PET-MAD-S 1.6 (machine-learned potential) predicts that Mo2CuAl9 (P312) has a mean atomic volume of 14.9 A^3/atom.

PET-OMat-S (machine-learned potential) predicts that Ru2Co2Cu2AlGa (#99) (1 + 1 superlattice) has a single-crystal elastic constant C44 of 123.1 GPa and a ν_VRH of 0.340.

DFT (r2SCAN) gives ScCoGe (#189) a mean atomic spin moment of cobalt including its induced spin density of 1.18 μ_B.

r2SCAN+U gives MgNiO2 (#141) a u_rms of Mg along c at 298 K of 0.064 Å, a r.m.s. amplitude of thermal vibration of Mg transverse to the c-axis at T = 298 K of 0.065 Å, a u_rms of Ni along c at 298 K of 0.059 Å, a r.m.s. amplitude of thermal vibration of Ni transverse to the c-axis at T = 298 K of 0.058 Å, a u_rms of O along c at 298 K of 0.065 Å and a r.m.s. amplitude of thermal vibration of O transverse to the c-axis at T = 298 K of 0.064 Å.

r2SCAN+rVV10 gives I4/mmm Gd2BiO2(103) on Cmcm VB(010) a work of separation of 2.41 J m⁻², a shortest interatomic distance across the interface of 1.88 Å and a CPD of -0.47 eV.

In the lab, KYMo2O8 (Pbcn) shows a density of 4.1 g/cm³ (orthorhombic, directly measured). r2SCAN+rVV10 gives KYMo2O8 (Pbcn) a volumetric mass density of 4.13 g/cm^3, a ΔE vs. competing phases of 11 meV per atom and a cohesive energy of the solid of 6.00 eV/atom.

DFT (r2SCAN) gives the Ba 3d core level of antiperovskite Ba3SnO (Pm-3m) (reference: barium, in space group 229) a BE relative to EF of 780.22 eV, a core-electron binding energy shift (ΔCEBE) of -0.28 eV, an initial-state core-level shift of -0.72 eV and a core-hole screening contribution to the binding energy shift of 0.44 eV.

Experiment gives SiO2 (P3221) a volume of 12.54 Å³/atom (diffraction). DFT (r2SCAN) gives silica (#40) a mean atomic volume of 15.1 A^3/atom.

DFT (r2SCAN) predicts that Tl2Mn2CrS6 (#12) has a Mn-projected spin moment magnitude from a calculation with spin-orbit coupling of 3.50 μ_B, a Cr-projected spin moment magnitude from a calculation with spin-orbit coupling of 2.76 μ_B and a total ms (with SOC) of 9.98 μB per formula unit.

DFT (r2SCAN) predicts that CuGeIrS4 (#74) has an electron density-of-states effective mass of 0.50 m0, an effective density of states in the conduction band at 300 K of 8.8e+18 cm⁻³, an energy difference between the first and second conduction bands of 0.28 eV, a hole mass of 0.69 m0, a valence band DOS mass of 1.5 m0 and an effective density of states for holes at T = 300 K of 4.5e+19 cm⁻³.

r2SCANh gives Ca16HgTi15O48 (#2) a mean atomic volume of 11.2 A^3/atom.

band alignment in G0W0 (on r2SCAN's bands) predicts that the (10-1) surface of In2ZrSe3 (P21/m) (remark: about 0.4 eV less on a face of like energy) has an IP (G0W0, most stable surface) of 5.22 eV and a surface EA (G0W0) of 4.64 eV.